DFT results

Compound	Symmetry	Case	Functional	Remark	Result	observed
anti-NiAs-type RhB	-	-	r2SCAN+rVV10	-	magnetic moment per atom 0.0 Bohr magnetons per atom	-
CaGa2P2	No. 166	-	HSE06	-	enthalpy of formation -0.8 eV atom⁻¹	-
In3P2As	No. 119	-	HSE06@PBE	-	calculated smallest direct gap 0.934 eV	-
c-BP	-	10 GPa	r2SCAN	-	mean atomic volume 11 Å³ per atom	BP (F-43m) at ambient pressure: volume = 11.77 Å³/atom (diffraction)
KCu2VS4	No. 40	-	HSE06	-	calculated min. direct gap 2.14 eV	-
ScBeSi	I41md	-	r2SCAN	-	calculated density 3.00 g/cm³; formation energy ΔEcp relative to the most competing phases -11 meV atom⁻¹; density of states at the Fermi energy 0.41 per eV per atom	-
Zr2N2Se	No. 194	-	r2SCAN, with polar phonons by Feynman's polaron	-	electron large-polaron effective mass 0.473 mₑ	-
rosiaite (PbSb2O6)	-	-	HSE06	-	calculated bandgap energy 3.1 eV	band gap = 3.54 eV (powder, UV-vis diffuse reflectance)
LiAlSnSe4	No. 82	-	r2SCAN+rVV10	-	calculated density 4.26 g/cm³; formation energy ΔEcp relative to the most competing phases 29 meV atom⁻¹; cohesive energy per atom 3.68 eV atom⁻¹	-
ordered InSbSe1.5Te1.5	No. 8	sheet, 1L	PBE+D3(BJ)	-	cleaving energy 0.4 J/m2	-
Be9N	R-3m	-	r2SCAN	-	magnetic moment per atom 0.0 Bohr magnetons per atom	-
LaCrTeO6	P-31c	-	HSE03	-	magnetic moment per atom 0.3 Bohr magnetons per atom	-
Li3AgS2	No. 72	-	HSE06	-	mean atomic volume 17 Å³ per atom	-
Li7Hg	Pm-3	wavelength: 555, thickness: 10	PBEsol, from the optical spectrum	-	Drude plasma frequency 5.32 eV	-
Zn2SiS4	No. 82	-	HSE06	-	mean atomic volume 20 Å³ per atom	-
BiMgO(BO3)	No. 62	-	r2SCAN+rVV10	-	mean atomic volume 12 Å³ per atom	-
hcp Ti	-	+1.6% biaxial strain parallel to (0001)	WC	-	lowest zone-centre optic mode frequency (negative when imaginary) 129.0 1/cm	-
CaSm4Ni2B6	No. 166	-	r2SCAN	-	calculated density 6.53 g/cm³; formation energy ΔEcp relative to the most competing phases 50 meV atom⁻¹; density of states at the Fermi energy 0.58 per eV per atom	-
RbAuSe	Cmcm	-	r2SCAN+rVV10	-	mean atomic volume 31 Å³ per atom	volume = 31.76 Å³/atom (diffraction)
BaPbO2	No. 6	-	r2SCAN	-	calculated min. direct gap 1.45 eV	-
CuAl5	No. 167	-	MACE-MPA-0 (machine-learned potential)	without LO-TO splitting	highest phonon wavenumber at q = 0 (without LO–TO splitting) 293 1/cm	-
ZrOsP	P-62m	-	PBEsol	-	logarithmic average phonon frequency ω_log 10.8 meV; London penetration depth λL in the clean limit 106 nm; clean-limit coherence length 5 nm; relative spread of the superconducting gap Δk across the Fermi surface 26 %; electron–phonon coupling constant times mean square phonon energy 569 meV²; clean-limit depairing current density 173 MA/cm²	-
TlAgI2	I4/mcm	-	r2SCAN+rVV10	-	magnetic moment per atom 0.0 Bohr magnetons per atom	-
CdNi2O4	Imma	-	r2SCAN+U	-	magnetic moment per atom 0.3 Bohr magnetons per atom	-
paraelectric BaAl2O4	-	-	a calculation of effective masses (r2SCAN on HSE06's structure, without spin-orbit coupling)	-	average hole effective mass 3.91 mₑ; DOS effective mass of electrons mde 0.47 mₑ; smallest principal value of the conduction-band effective mass tensor 0.46 mₑ; m*e along the heaviest axis 0.51 mₑ; energy of the next band above the CBM at the same k-point, relative to the CBM 1.59 eV; DOS effective mass md* for holes 11.94 mₑ	-
ZrNb3C4	No. 221	-	PBEsol	-	maximum zone-centre phonon frequency ω_max of the modelled cell 652.0 1/cm	-
Lu4C3	No. 220	-	r2SCAN	-	calculated density 11.16 g/cm³; formation energy ΔEcp relative to the most competing phases -8 meV atom⁻¹; cohesive energy per atom 6.24 eV atom⁻¹	-
MoSSe	No. 6	sheet, thickness of 2 layers	PET-OMat-S+D3(BJ) (machine-learned potential)	-	cleaving energy 0.6 J/m2	-
face-centered cubic Cu	-	(331) surface	PBE	-	WF 4.4 eV	Cu (Fm-3m): work function = 4.7 eV (photoelectric)
FeRuP	No. 62	-	r2SCAN	-	magnetic moment per atom 0.0 Bohr magnetons per atom	-
KLu2InTe4	No. 12	-	HSEsol	-	calculated min. direct gap 1.57 eV; calculated density 6.45 g/cm³; formation energy ΔEcp relative to the most competing phases 11 meV atom⁻¹	-
beta′-MoO3	No. 14	-	r2SCANh	-	calculated bandgap energy 2.7 eV	MoO3 (Pnma): band gap = 2.9 eV